[r²SCAN] B2 CoAl [Pm-3m], at 5 GPa: average DOS within approximately ±0.2 eV of the Fermi level = 0.340 states/eV per atom, Fermi-surface average of vF = 3.379 10⁵ m/s, Drude ħω_p (rms average over x, y and z) = 3.855 eV, ⟨ρλ⟩ (orientational average) = 19.32 10⁻¹⁶ Ω m²
[r²SCAN] YRu2SiC [No. 63]: formation enthalpy = -0.70 eV/atom
[r²SCAN] HfVP [Pnma]: density = 9.71 g/cc, signed distance to the hull of all other phases (positive above) = -146 meV per atom, cohesive energy Ec = 5.98 eV/atom, density of states at the Fermi level = 0.42 per eV per atom
[r2SCAN+U] Ba2CuMoO6 [No. 139]: formation enthalpy = -2.36 eV/atom
[PBE] fluorite-type lead fluoride: volume = 17.6 Å³/atom; vs experiment: volume 18.02 Å³/atom (diffraction)
[r²SCAN] ordered VGa0.5Al2.5 [No. 123]: degree of current spin polarization (negative when minority-spin dominated) = 0.0 %, lowest plasma frequency ωp along any direction = 1.25 eV, highest Drude plasma frequency along any direction = 1.33 eV, ρλ figure of merit = 88.2 10⁻¹⁶ Ω m², product of bulk resistivity and mean free path along the most favourable axis = 84.5 10⁻¹⁶ Ω m², resistivity scaling figure of merit ρ0 × λ (worst axis) = 90.2 10⁻¹⁶ Ω m²
[r²SCAN] YRuAl [No. 63]: volume = 18.3 Å³/atom
[r²SCAN] K2Te2S [No. 9]: net magnetic moment μ = 0.00 μB/atom
[r²SCAN] La2NiCrO6 [No. 2]: density = 6.91 g/cc, signed distance to the hull of all other phases (positive above) = 3 meV per atom, cohesive energy Ec = 6.14 eV/atom
[r²SCAN] CaAgSb [Pnma]: theoretical lowest direct bandgap = 0.57 eV
[r2SCAN+U] SrVF6 [No. 225] (remark: the magnetic order is undecided): net magnetic moment μ = 0.12 μB/atom
[r²SCAN] LaRu4Bi12 [No. 204]: density = 11.03 g/cc, signed distance to the hull of all other phases (positive above) = 58 meV per atom, cohesive energy Ec = 3.42 eV/atom, density of states at the Fermi level = 0.58 per eV per atom